DFT results

| formula | symmetry | method | volume [Å^3/atom] | experimental value |
|---|---|---|---|---|
| orthorhombic gallium niobium oxide GaNbO₄ | Pnc2 | DFT-r2SCAN | 10.6 | GaNbO4 (C2): volume 12.59 Å³/atom (diffraction) |
| rhombohedral cobalt platinum silicide CoPtSi₄ | R3̄m | DFT-r2SCAN | 14.1 | - |
| Sr2SeS | P4/nmm | r²SCAN+rVV10 | 28.8 | - |
| monoclinic La₂O₁₂Te₃ | C2/c | DFT-r2SCAN | 13.7 | - |
| CrSbO3 | R-3 | r²SCAN+U+rVV10 | 14.5 | - |
| CsBa2Cl5 | P21/c | r²SCAN+rVV10 | 32.1 | - |
| monoclinic AgBSe₂ | C2 | r²SCAN+rVV10 | 18.7 | - |
| Zr4FeCo | I422 | DFT-PBEsol | 17.9 | - |
| triclinic barium strontium copper fluoride BaSr₂CuF₈ | P1̄ | DFT-r2SCAN | 16.3 | - |
| GeSi3 | P-4m2 | GFN1-xTB (tight binding) | 22.6 | - |
| hexagonal niobium tin arsenide Nb₆Sn₂As | P6̄2m | HSEsol | 18.0 | - |
| Mg8In2Bi | C2/m | DFT-r2SCAN | 23.2 | - |